With r2SCANh, we obtain for ScAuS2 (R-3m, No. 166) a computed band gap of 2.08 eV. Calculations on As28Ge38Se34 glass with r2SCAN+rVV10 (remark: a learned potential made the glass) yield a harmonic heat capacity (100 K) of 0.223 J/(g K), a harmonic heat capacity (150 K) of 0.271 J/(g K), a harmonic heat capacity (200 K) of 0.294 J/(g K), a harmonic heat capacity (250 K) of 0.306 J/(g K), a harmonic heat capacity (300 K) of 0.313 J/(g K) and a harmonic heat capacity (400 K) of 0.321 J/(g K). With r2SCAN+rVV10, we obtain for C5H11NO (Fdd2, No. 43) a volume of 7.7 Å³/atom. In experiments on it, the volume is 8.20 Å³/atom (100 K, diffraction). Calculations on the (100) face of Na2WO4 (disodium tungstate) (Fd-3m, No. 227) with HSE06, as a correction to r2SCAN+rVV10 (remark: about 0.7 eV more on a face of like energy) yield a surface ionisation energy by HSE06 of 7.71 eV and a surface electron affinity by HSE06 at the most stable face of 0.89 eV. With r²SCAN, we obtain for SrY2InO (P4/mmm) a states at the Fermi level per eV per atom of its element (Sr 4d) of 0.34, a states at the Fermi level per eV per atom of its element (Y 4d) of 0.81, a states at the Fermi level per eV per atom of its element (In 5s) of 0.003, a states at the Fermi level per eV per atom of its element (In 5p) of 0.021 and a states at the Fermi level per eV per atom of its element (O 2p) of 0.030. With r²SCAN, we obtain for olshanskyite (Ca2[B3O3(OH)6](OH)·3H2O) a bulk over shear modulus of 1.75, a longitudinal sound speed of 6.44 km/s, a transverse sound speed of 3.67 km/s, a mean sound speed of 4.07 km/s, a Debye temperature of 608 K and a minimum lattice thermal conductivity of 1.9 W/(m K). Calculations on IrLaCa (Pnma, No. 62) with r²SCAN yield a computed band gap of 0.00 eV. Calculations on SnAlNb5Hf (Pmm2, No. 25) with r²SCAN yield a density of 8.85 g/cm³, an energy above competing phases of 64 meV/atom, a cohesive energy of 5.87 eV/atom and a states at Fermi level of 1.42 per eV per atom. With PET-OMat-S (machine-learned potential), we obtain for Bi2ZrCa (R-3m, No. 166) (+1.2% axial strain in the [1-100] direction) a lowest optical phonon at the zone centre (negative if imaginary) of 84.07 cm⁻¹. Calculations on NaTl2V3F12 (R-3m) with r2SCAN+U yield a formation energy of -2.93 eV/atom. Calculations on InGaSb2(001) [zincblende (100)] with a SrNiF6(11-20) overlayer with r2SCAN+rVV10 yield a work of separation of 1.54 J/m², a shortest distance across of 1.85 Å and an interface dipole of 3.08 eV. With HSE06, we obtain for VS4At (P-1) a computed band gap of 0.00 eV. With r²SCAN, we obtain for Pr3Sb5O12 (I-43m) a vibrational free energy (50 K) of 55 meV/atom, a vibrational free energy (100 K) of 52 meV/atom, a vibrational free energy (200 K) of 39 meV/atom, a vibrational free energy (298 K) of 18 meV/atom, a vibrational free energy (600 K) of -86 meV/atom and a vibrational free energy (1000 K) of -280 meV/atom. With HSE06 + spin-orbit coupling, we obtain for CB electrons in Li2C2O4 (dilithium oxalate) (P21/c, No. 14) a highest power factor over relaxation time (300 K) of 13 ×10¹⁰ W/(m K² s), a highest power factor over relaxation time (600 K) of 22 ×10¹⁰ W/(m K² s) and a highest power factor over relaxation time (900 K) of 29 ×10¹⁰ W/(m K² s). With r²SCAN, we obtain for Mg2ZnAs2 (Ibam) an energy above hull of 83 meV/atom, a cohesive energy of 2.66 eV/atom and a density of 4.44 g/cm³. Calculations on Y2AgGe2 (P4/mbm) with r²SCAN yield a mean Bader basin volume (Y) of 16.4 Å³, a mean Bader basin volume (Ag) of 25.6 Å³ and a mean Bader basin volume (Ge) of 25.0 Å³.